| crystal | space group | case | experimental value | theory | remark | result |
|---|---|---|---|---|---|---|
| BaBr2·H2O | Pnma | - | density 4.18 g/cm³ | r2SCAN | - | energy above hull 0.0 meV/atom; cohesive energy 3.85 eV/atom; density 4.10 g/cm³ |
| Cu2HgSnSeS3 | Cm | - | - | r2SCAN with spin–orbit coupling | The undoped crystal's own electrons and holes change the coefficient by 10 μV/K or more up to 10¹⁹ per cm³ at 300 K, up to 10²⁰ at 600 K and up to 10²⁰ at 900 K, and the second set's often at heavier doping and lower temperature too. Those values, of which some even have their sign reversed, hang on the gap, and on giving electrons and holes the same relaxation time. r2SCAN usually makes a gap too narrow. HSE06 gives these bands a gap of 0.62 eV | undoped conductivity over relaxation time (third, 300 K) 0.48 ×10¹⁸ per Ω m s; undoped conductivity over relaxation time (third, 600 K) 1.7 ×10¹⁸ per Ω m s; undoped conductivity over relaxation time (third, 900 K) 3.4 ×10¹⁸ per Ω m s |
| InIrO4 | I41md | - | - | r2SCAN | - | sunlight absorbed by an opaque piece 69 %; daylight through a 10 nm film 55 %; width of hyperbolic range 0.00 eV; mean interband ε2 from 800 to 2500 nm 11 |
| Si2Se3S | Cm | silicon-site aluminum (AlSi) | - | r2SCAN+rVV10 with HSE06 band edges | further charges may be stable | unpaired electrons (charge 0) 1; unpaired electrons (charge -1) 0.00 |
| Ca2MnSb2 | Cmc21 | - | - | r2SCAN | - | mean field temperature 220 K; Curie Weiss temperature -277 K |
| Pr2NiO4 | Cmce | - | - | r2SCAN+U | - | distance to the next valence band of its spin 0.77 eV |
| RbAgBiCl6 | C2 | - | - | r2SCAN+rVV10 | - | sizes of spin moments (with spin-orbit coupling, Ag) 0.40 μB |
| SrCaHgF6 | Imm2 | - | - | r2SCAN+D3(BJ)-ATM | - | volume 14.5 Å³/atom |
| TlGeVCl6 | P312 | - | - | r2SCAN+U+rVV10 | - | hole mass (in the ab plane) 2.5 m_e; hole mass (along c) 2.8 m_e |
| Sr4Bi6Se13 | P21/m | - | - | r2SCAN+rVV10 | - | electron mass (along b) 0.10 m_e; electron mass (along a) 0.18 m_e; electron mass (along c) 46 m_e |
| titanium nitride | - | titanium-site aluminum (AlTi), 1 out of 16 | - | PBEsol | - | substitution energy 1.70 eV |
| Ca3SnSe4 | P4/mmm | (110)-oriented surface, 8.8 Å thick | - | HSE06 | - | calculated band gap 1.34 eV |
| LiCdI3 | C2/m | - | - | r2SCAN+rVV10 | - | formation energy -0.93 eV/atom |
| monoclinic zinc diarsenide | - | - | band gap 1.05 eV (monoclinic, exciton optical spectroscopy) | HSE06 | - | calculated least direct gap 0.92 eV |
| NiSbF5 | P-1 | - | - | r2SCAN+U | - | rms displacement at 298 K (F, a) 0.133 Å; rms displacement at 298 K (F, b) 0.141 Å; rms displacement at 298 K (F, c) 0.135 Å |
| V3IrPt2 | P4/mmm | - | - | r2SCAN | - | mean Bader basin volume (V) 9.6 Å³; mean Bader basin volume (Ir) 18.1 Å³; mean Bader basin volume (Pt) 18.7 Å³ |
| NiHf2S4 | Cm | T = 600 K | - | r2SCAN | - | median free path (heat carriers) 50 nm; median speed (heat carriers) 2.5 km/s; median lifetime (heat carriers) 17 ps |
| sphalerite-type cadmium selenide | - | - | CdSe (wurtzite, P63mc): bulk modulus 53 GPa | r2SCAN+rVV10 | - | bulk modulus 54 GPa |
| Y2Se3 | C2/c | - | - | r2SCAN+rVV10 | - | gap slope with pressure -67.3 meV/GPa; calculated gap slope with log volume 3.26 eV; calculated least direct gap slope with log volume 3.10 eV; hydrostatic bulk modulus 48.5 GPa |
| Cs2SiTeSeS | C2/m | - | - | r2SCAN+rVV10 | - | electron effective mass 1.40 m_e |
| cobalt(II) fluoride | P42/mnm | - | shear modulus 39.22 GPa (rutile, 298 K, Hill average from single-crystal elastic constants, resonance), Poisson's ratio 0.347 (rutile, 298 K, Hill average from single-crystal elastic constants, ultrasonic pulse) | BLYP | - | isotropic shear modulus 32.1 GPa; isotropic Young's modulus 86.8 GPa; isotropic Poisson's ratio 0.350; elastic constant C11 110 GPa; elastic constant C12 88.4 GPa; elastic constant C13 76.5 GPa |
| orthorhombic lithium thioindate | - | - | - | r2SCAN | - | powder d 5.44 pm/V; largest d with pump and harmonic polarised alike 10.8 pm/V; Miller ratio 0.119 pm/V |
| CsK2I3 | P-3m1 | - | - | WC | - | formation energy -1.83 eV/atom |
| PuAmO3 | Pnma | - | - | r2SCAN+U | - | magnetic moment 2.20 μB/atom |